PET-OMat-S (machine-learned potential) run on Nb₂WTiC₄ in Cm finished: formation energy = -0.16 eV/atom
DFT-r2SCAN run on PuRh3 in Pm-3m finished: formation energy = -0.52 eV/atom; vs measured: formation enthalpy = -198 kJ/mol (298 K, Knudsen effusion mass spectrometry)
DFT-PBEsol run on Ca2CdSe3 in Immm finished: formation energy = -1.28 eV/atom
DFT-PBEsol run on Ca₂YS₃ in P3̄m1 finished: formation energy = -2.20 eV/atom
MACE-MPA-0 (machine-learned potential) run on AlB2-type CrB₂ in P6/mmm finished: formation energy = -0.35 eV/atom; vs measured: formation enthalpy = -125.4 kJ/mol, or -0.43323 eV/atom (298 K)
DFT-r2SCAN run on LaY₅Cu₄ in P4/m finished: formation energy = -0.12 eV/atom
r2SCAN+U run on MgMnSnF₆ in P312 finished: formation energy = -3.00 eV/atom
DFT-r2SCAN run on LaY₂Ag₆ in P6/mmm finished: formation energy = -0.26 eV/atom
DFT-r2SCAN run on ordered AgGaTe₀.₅S₁.₅ in C2 finished: formation energy = -0.53 eV/atom
HSE06+D3 run on Na₂TlGaPo₄ in I4̄ finished: formation energy = -0.34 eV/atom
r2SCAN+D3(BJ)-ATM+SOC run on La₃Pd₄Ag₄ in Immm (remark: doubtful: it includes the strain energy of another functional's geometry) finished: formation energy = -0.52 eV/atom
rev-vdW-DF2 run on Rh₅Sb₃ in Cmmm (remark: doubtful: it includes the strain energy of another functional's geometry) finished: formation energy = -0.21 eV/atom
DFT-r2SCAN run on Sc₂Ru₃Ga in R3̄m finished: formation energy = -0.49 eV/atom
DFT-r2SCAN run on Mo₄BeC₂ in Cmcm finished: formation energy = -0.11 eV/atom
r2SCAN+rVV10 run on Rb₃YCl₆ in C2/c finished: formation energy = -2.52 eV/atom
PET-MAD-S 1.6 (machine-learned potential) run on TiSi3C4 in P3m1 finished: formation energy = -0.28 eV/atom
B3LYP run on Sn₁₂Ge₁₁OsO₄₈ in Cmmm finished: formation energy = -1.58 eV/atom
DFT-r2SCAN run on ordered Ge₀.₅Si₀.₅O₂ in Cmmm finished: formation energy = -2.33 eV/atom
DFT-r2SCAN run on LaPdCuGe₂ in P4/nmm finished: formation energy = -0.72 eV/atom
DFT-r2SCAN run on Th₃IrSe₂ in C2/m finished: formation energy = -1.59 eV/atom
DFT-r2SCAN run on Sc3AlC3 in Pmma finished: formation energy = -0.55 eV/atom
DFT-HSE06 run on NiAs-type PtPb finished: formation energy = -0.36 eV/atom; vs measured: formation enthalpy = -69.39 kJ/mol (high-temperature direct synthesis calorimetry)
DFT-PBEsol run on SrAuP in P6̄m2 finished: formation energy = -0.93 eV/atom
DFT-r2SCAN run on CaOs₂P₂ in I4/mmm finished: formation energy = -0.74 eV/atom
HSEsol run on Sr₇Ga₁₆PoTe₁₆Se₁₆ in P2 finished: formation energy = -0.95 eV/atom
DFT (LDA) run on Ga₆PAs₅ in P4̄m2 (remark: doubtful: it includes the strain energy of another functional's geometry) finished: formation energy = -0.33 eV/atom
PBEsol+D3(BJ) run on ordered In₀.₇₅Al₀.₂₅P₀.₇₅As₀.₂₅ in Cm (remark: doubtful: it includes the strain energy of another functional's geometry) finished: formation energy = -0.22 eV/atom
DFT-r2SCAN run on NbMoPt₁₄ in P4/mmm finished: formation energy = -0.29 eV/atom
optB88-vdW run on Ca₂Rh₃Cu in R3̄m (remark: doubtful: it includes the strain energy of another functional's geometry) finished: formation energy = -0.49 eV/atom
DFT-r2SCAN run on Sr₂PbZrO₆ in P2₁/c finished: formation energy = -2.76 eV/atom
AM05 run on Zr₄PdZn in Cmmm (remark: doubtful: it includes the strain energy of another functional's geometry) finished: formation energy = -0.32 eV/atom
LAK run on Na₂MnGe₂Se₆ in I4/mcm finished: formation energy = -0.75 eV/atom